Calculated properties

* C6H6NBr (space group P21/m): r²SCAN+rVV10 distance to the convex hull 280 meV/atom, E$_{coh}$ 4.78 eV per atom, ρ 1.88 g/cm3
* C16H14N2O4 (space group P-1): r²SCAN+rVV10 bulk/shear modulus ratio 2.14, longitudinal wave velocity 4.63 km s⁻¹, shear sound velocity 2.49 km s⁻¹, v$_m$ 2.78 km s⁻¹, Debye temperature θ$_D$ 396 K, minimum lattice thermal conductivity κ$_{min}$ 1.2 W/m·K
* La2 Zn2 Zr3 (space group R3m): r2SCAN mean Bader effective charge Q$_B$ of La 1.00 e, mean Bader effective charge Q$_B$ of Zr 0.07 e, mean Bader effective charge Q$_B$ of Zn -1.11 e
* half-Heusler ZrRuTe: r2SCAN r²SCAN energy gap without spin-orbit interaction 1.39 eV
* dinickel boride (Ni$_2$B) (space group I4/mcm): vdW-DF3-opt2 enthalpy of formation -0.29 eV per atom [experimental value: formation enthalpy = -63.8 kJ/mol, or -0.22 eV/atom (tetragonal, 298 K)]
* As3 Ga5 P2 (space group Imm2), light: lamp, lifetime: 1, gap: HSE06, bands: semilocal: HSE06, with r²SCAN's spin-orbit correction theoretical cell absorber E$_g$ 1.72 eV [experimental value: GaAs0.6P0.4 (alloy, F-43m): band gap = 1.91 eV (300 K)]
* Ce1 Li2 Na1 Sb2 (space group P-3m1): r2SCAN CBM effective mass 0.84 m₀
* Ba4 O1 Sn2 (space group P2$_1$/m): HSE06 theoretical energy gap 0.00 eV
* Al5 Ba4 Ca1 In1 (space group P-6m2), In$_\text{Ca}^{×}$ defect, 44-atom cell: PBEsol density of states within about 0.4 eV of the Fermi energy 0.591 states/eV per atom
* Co1 Pd1 Si1 (space group P4/nmm): r2SCAN magnetisation μ$_{0M}$ 0.093 T, spin polarisation at the Fermi level -40 %
* Dy3Ag4Sn4 (space group Immm): r2SCAN zz component of the Ag electric-field-gradient tensor in its principal axis system -3.09 ×10²¹ V/m², asymmetry parameter of the electric field gradient at Ag 0.32
* As2 Ba4 Sb1 (space group I-42d), Sb-121 Mossbauer data: r²SCAN+rVV10 antimony isomer shift referenced to InSb 0.72 mm/s, eQV_zz(Sb) -0.66 mm/s, zz component of the Sb electric-field-gradient tensor in its principal axis system 1.50 ×10²¹ V/m², asymmetry parameter of the electric field gradient at Sb 0.00